Laboratory data

compound, source, volume of the conventional unit cell
"Li (Im-3m, 2 atoms per cell)", measured, "43.24 Å³, or 21.62 Å³ per atom"
"Li2Pt (P6/mmm, 3 atoms per cell, diffraction)", measured, "40.38 Å³, or 13.46 Å³ per atom"
"UAl2 (MgCu2 type, Fd-3m, 24 atoms per cell)", measured, "468.4 Å³, or 19.52 Å³ per atom"
"NiS (hexagonal, P63/mmc, Z = 2)", measured, "54.83 Å³, or 13.71 Å³ per atom"
"AlFeCo2 (Fm-3m, Z = 4)", measured, "189.1 Å³, or 11.82 Å³ per atom"
"SrTiCu4P4O17 (P4212, 54 atoms per cell, 296 K, diffraction)", measured, "635 Å³, or 11.76 Å³ per atom"
"GeP2H16C6Br2 (C2/c, 108 atoms per cell, 120 K, diffraction)", measured, "1232 Å³, or 11.41 Å³ per atom"
"ErBRh3 (Pm-3m, Z = 1, diffraction)", measured, "71.68 Å³, or 14.34 Å³ per atom"
"La5In3Br (P63/mcm, 18 atoms per cell, 293 K, diffraction)", measured, "571.2 Å³, or 31.74 Å³ per atom"
"BiOBr (PbFCl type, P4/nmm, Z = 2, 298 K)", measured, "124.9 Å³, or 20.82 Å³ per atom"
"Cs2MoO4 (Pnma, Z = 4, diffraction)", measured, "648.2 Å³, or 23.15 Å³ per atom"
"SnTa3 (A15, Pm-3n, Z = 2, high state of order)", measured, "147.2 Å³, or 18.40 Å³ per atom"
"H5C6INCl (P212121, Z = 4, 125 K, diffraction)", measured, "748.7 Å³, or 13.37 Å³ per atom"
"Na2ZnBr4 (Pnma, 28 atoms per cell, diffraction)", measured, "834.8 Å³, or 29.81 Å³ per atom"
"CuI (F-43m, Z = 4, diffraction)", measured, "232.6 Å³, or 29.08 Å³ per atom"
"CaCO3 (P-1, 10 atoms per cell, 293 K, diffraction)", measured, "113.5 Å³, or 11.35 Å³ per atom"
"HgCr2Se4 (cubic spinel, Fd-3m, Z = 8, 300 K, X-ray diffraction)", measured, "1238 Å³, or 22.10 Å³ per atom"
"Ca3Fe2(SiO4)3 (andradite (garnet), Ia-3d, Z = 8)", measured, "1768 Å³, or 11.05 Å³ per atom"
"C3O6N8 (P21212, Z = 4, 130 K, diffraction)", measured, "838.2 Å³, or 12.33 Å³ per atom"
"Cd3As2 (tetragonal, I41/acd, Z = 32)", measured, "4033 Å³, or 25.20 Å³ per atom"
"CuS2 (Pa-3, Z = 4, diffraction)", measured, "194 Å³, or 16.17 Å³ per atom"
"Ce2PdIn8 (P4/mmm, Z = 1, powder X-ray diffraction)", measured, "269.1 Å³, or 24.47 Å³ per atom"
"TiCdO3 (Pnma, 20 atoms per cell, X-ray diffraction)", measured, "219.1 Å³, or 10.96 Å³ per atom"
"YSe (rock-salt, Fm-3m, 8 atoms per cell)", measured, "185.5 Å³, or 23.19 Å³ per atom"